DFT results

perovskite NaOsO<sub>3</sub> was studied in RPBE, where its spin magnetic moment of Os equals 0.83 μ_B. In the lab, it shows an ordered moment of 1 μB (perovskite, for Os).